{"compound": "Li7Pt4SnSb3", "space_group": "R3m, rhombohedral", "method": "r2SCAN meta-GGA", "magnetic moment [Bohr magnetons per atom]": 0.00}
{"compound": "Li2TiO3", "space_group": "Imm2, orthorhombic", "method": "DD-r2SCANH", "calculated Eg [eV]": 4.99}
{"compound": "Li3Sr4As3F2", "space_group": "R3m, rhombohedral", "method": "r2SCAN meta-GGA", "bulk modulus [GPa]": 46}
{"compound": "zinc-blende Si0.5Ge0.5", "system": "under biaxial strain of -0.5% in the (001) plane", "method": "r2SCAN meta-GGA", "average electron effective mass [m₀]": 0.26}
{"compound": "Sr3Ti2SnO9", "space_group": "P4/mmm, tetragonal", "system": "+1.2% uniaxial strain parallel to [100]", "method": "DFT (PBE)", "remark": "doubtful", "orientationally averaged effective hole mass (harmonic average) [m₀]": 1.201}
{"compound": "wurtzite AlN", "space_group": "P63mc", "system": "+3% biaxial strain in the (0001) plane", "method": "MEAM (force field)", "V/N [Å³/atom]": 10.7, "lab value": "unstrained AlN (P63mc): volume = 10.43 Å³/atom (diffraction)"}
{"compound": "TiCu", "space_group": "P4/nmm, tetragonal", "system": "under biaxial strain of -3% in the (001) plane", "method": "PET-MAD-S 1.6 (machine-learned potential)", "frequency of the lowest Γ-point optical mode (negative values denote imaginary frequencies) [1/cm]": 187.2}
{"compound": "Cd(HCO2)2", "space_group": "Imm2", "method": "r2SCAN meta-GGA", "remark": "without LO-TO splitting", "ω_max(Γ) [1/cm]": 3003}
{"compound": "BeSnO3", "space_group": "R-3c, rhombohedral", "method": "DFT (PBE)", "crystallographic density Dx [g/cc]": 5.59, "E_compound − E_competing phases [meV/atom]": 90, "energy of cohesion [eV per atom]": 5.23}
{"compound": "famatinite Cu3SbS4", "space_group": "I-42m, tetragonal", "system": "pressure: 4 GPa", "method": "PET-MAD-S 1.6 (machine-learned potential)", "V/N [Å³/atom]": 18.5, "lab value": "Cu3SbS4 (I-42m) at ambient pressure: volume = 19.49 Å³/atom (diffraction)"}
{"compound": "InB2N2P", "space_group": "P3m1, trigonal", "method": "DFT (PBE)", "calculated Eg [eV]": 0.31}
{"compound": "PbZnS2", "space_group": "P-4m2, tetragonal", "method": "BLYP", "V/N [Å³/atom]": 29.4}
{"compound": "AgAsSe2", "space_group": "P21/c", "method": "HSE06 hybrid DFT", "calculated Eg [eV]": 0.42, "lab value": "AgAsSe2 (rocksalt (B1), Fm-3m): band gap = 0.9 eV"}
{"compound": "CuAlCl4", "space_group": "P-42c", "method": "r2SCAN+rVV10", "crystallographic density Dx [g/cc]": 2.75, "E_compound − E_competing phases [meV/atom]": 7, "energy of cohesion [eV per atom]": 3.63}
{"compound": "NaAlSi3O8", "space_group": "P1, triclinic", "method": "r2SCAN meta-GGA", "calculated Eg (direct) [eV]": 5.72}
{"compound": "hcp K", "space_group": "P63/mmc", "method": "r2SCAN meta-GGA", "remark": "doubtful", "electron-phonon coupling constant λ": 0.097, "lab value": "K (Im-3m): electron–phonon coupling constant = 0.13 (recommended thermodynamic lambda)"}
{"compound": "MoSi2-type FeAl2", "space_group": "I4/mmm", "method": "r2SCAN meta-GGA", "crystallographic density Dx [g/cc]": 4.81, "energy of cohesion [eV per atom]": 4.21, "density of states at the Fermi level [per eV per atom]": 0.01}
{"compound": "beta-AgI", "space_group": "P63mc", "system": "at 1 GPa", "method": "GFN1-xTB (tight binding)", "frequency of the lowest Γ-point optical mode (negative values denote imaginary frequencies) [1/cm]": 28.15}
{"compound": "pyrite-type MnSe2", "system": "double counting: following, kelvin: 600", "method": "PBEsol+DMFT at 600 K, paramagnetic", "paramagnetic DFT+DMFT gap [eV]": 1.3, "maximum single-axis long-lived local moment of the paramagnetic phase from DMFT [μB]": 4.7, "maximum DMFT instantaneous local moment √⟨m_z²⟩ [μB]": 4.77}
{"compound": "La2Al2I", "space_group": "P63/mmc", "method": "r2SCAN+rVV10", "calculated Eg [eV]": 0.00}
{"compound": "HfNiSi", "space_group": "Pnma", "system": "no spin", "method": "r2SCAN meta-GGA", "V/N [Å³/atom]": 14.4}
{"compound": "L11 PtAg", "space_group": "R-3m, rhombohedral", "method": "DFT (PBEsol)", "ωln [meV]": 13.7, "electron–phonon coupling constant times mean square phonon energy [meV²]": 41}
{"compound": "SnTa2O7", "space_group": "I-4m2, tetragonal", "system": "(0 0 1) surface plane", "method": "band alignment in G0W0 (on r2SCAN's bands)", "surface G₀W₀ ionisation potential (IP) [eV]": 8.22, "EA (G0W0, most stable surface) [eV]": 3.65}
{"compound": "cubic Na3SbSe4", "space_group": "I-43m", "method": "HSE06 hybrid DFT", "calculated Eg (direct) [eV]": 1.93}